Calculated properties

| compound | space group | case | experimental value | method | remark | result |
|---|---|---|---|---|---|---|
| sodium magnesium bismuth oxide (Na$_3$Mg$_2$BiO$_6$) | C2/m, monoclinic | - | - | DFT (r2SCAN) | - | lattice constant a 5.426 Å; lattice constant b 9.402 Å; lattice constant c 5.700 Å; density 5.086 g/cm³; mean distance to the nearest neighbour 2.188 Å; β of the conventional cell 108.4 ° |
| Cd$_4$Zn$_2$Se$_3$STe$_2$ | C2, monoclinic | - | - | hybrid DFT (HSE06) | - | lattice constant a 6.086 Å; lattice constant b 18.35 Å; lattice constant c 6.086 Å; density 5.399 g/cm³; mean distance to the nearest neighbour 2.571 Å; β of the conventional cell 90.62 ° |
| GdZnAsO | P4/nmm, tetragonal | - | a = 3.976, c = 8.894 Å (powder) | DFT-PBEsol | - | lattice constant a 3.939 Å; lattice constant c 8.783 Å; density 7.642 g/cm³; mean distance to the nearest neighbour 2.404 Å |
| ordered Zn$_{0.5}$Cd$_{0.5}$Te | R3m, rhombohedral | Ag on the Zn site ($\mathrm{Ag_{Zn}}$), substituted fraction x = 1/7 | - | DFT (r2SCAN) | - | lattice constant a 4.475 Å; lattice constant c 22.10 Å; mean distance from the doped site to its 4 nearest neighbours 2.786 Å; change in volume per atom 0.357 % |
| Co-Fe-Ni compound Co$_2$FeNi$_6$ | P$\bar{1}$, triclinic | - | - | DFT-PBEsol | - | lattice constant a 3.455 Å; lattice constant b 4.273 Å; lattice constant c 7.347 Å; density 9.259 g/cm³; mean distance to the nearest neighbour 2.437 Å; mean distance from Fe to its 12 nearest neighbours 2.457 Å |
| monoclinic CsH$_2$PO$_4$ | P2$_1$/m, monoclinic | - | a = 7.912, b = 6.383, c = 4.882 Å (295 K, on the paper's own axes) | revPBE | - | lattice constant a 5.066 Å; lattice constant b 6.669 Å; lattice constant c 8.331 Å; cell angle β 109.27 degrees |
| ordered In$_{0.75}$Al$_{0.25}$Sb | P$\bar{4}$3m, cubic | - | - | DFT (r2SCAN) | - | lattice constant a 6.456 Å; density 5.299 g/cm³; mean distance to the nearest neighbour 2.748 Å |
| ordered PbSe$_{0.5}$Te$_{0.5}$ | Pm, monoclinic | As on the Te site ($\mathrm{As_{Te}}$) (site 2 of 3), substituted fraction x = 1/6 | - | DFT (r2SCAN) | - | lattice constant a 6.378 Å; lattice constant b 6.289 Å; lattice constant c 10.02 Å; mean distance from the doped site to its 6 nearest neighbours 3.035 Å; change in volume per atom -3.334 % |
| Mg-In-Sn compound Mg$_2$In$_9$Sn | P4/mmm, tetragonal | Ca on the Mg site ($\mathrm{Ca_{Mg}}$), substituted fraction x = 1/4 | - | DFT-PBEsol | - | lattice constant a 4.661 Å; lattice constant c 13.71 Å; mean distance from the doped site to its 12 nearest neighbours 3.293 Å; change in volume per atom 0.941 % |
| Hf2CoAu | P21/m | - | - | DFT (r2SCAN) | - | lattice constant a 5.532 Å; lattice constant b 4.176 Å; lattice constant c 6.747 Å; density 14.30 g/cm³; mean distance to the nearest neighbour 2.645 Å; β of the conventional cell 114.1 ° |
| Ta$_4$AuC$_2$As | P$\bar{6}$m2, hexagonal | -1.6% (0001) biaxial strain | - | DFT (r2SCAN) | - | lattice constant a 3.208 Å; lattice constant c 12.83 Å; density 14.81 g/cm³; mean distance to the nearest neighbour 2.326 Å; shortest distance from Ta to its first shell of neighbours 2.169 Å; longest distance from Ta to its first shell of neighbours 2.208 Å |
| Heusler FeCo$_2$Ge | Fm$\bar{3}$m, cubic | Ti on the Co site ($\mathrm{Ti_{Co}}$), substituted fraction x = 1/16 | - | DFT (r2SCAN) | doubtful | lattice constant a 5.725 Å; mean distance from the doped site to its 8 nearest neighbours 2.534 Å; change in volume per atom 1.114 % |
| rhodium arsenide (RhAs$_3$) | Im$\bar{3}$, cubic | - | a = 8.443 Å | LAK | - | lattice constant a 8.631 Å |
| barium indium telluride (Ba$_2$InTe$_4$) | P2$_1$/m, monoclinic | - | - | DFT (r2SCAN) | - | lattice constant a 8.370 Å; lattice constant b 6.834 Å; lattice constant c 9.963 Å; density 5.496 g/cm³; mean distance to the nearest neighbour 3.004 Å; β of the conventional cell 107.4 ° |
| indium titanium fluoride (In$_2$TiF$_6$) | P$\bar{3}$m1, trigonal | uniaxial strain ε = +2.4% along [1$\bar{1}$00] | - | hybrid DFT (HSE06) | - | lattice constant a 6.065 Å; lattice constant c 4.913 Å; density 4.271 g/cm³; mean distance to the nearest neighbour 2.071 Å; shortest distance from F to its first shell of neighbours 1.873 Å; longest distance from F to its first shell of neighbours 1.876 Å |
| epsilon1-Cu$_3$Ge | - | -1% (001) biaxial strain | Cu3Ge (Pmmn): a = 4.2 Å (on the paper's own axes) | DFT (r2SCAN) | - | lattice constant a 4.137 Å; lattice constant b 5.184 Å; lattice constant c 4.584 Å; density 8.893 g/cm³; mean distance to the nearest neighbour 2.554 Å; shortest distance from Cu to its first shell of neighbours 2.546 Å |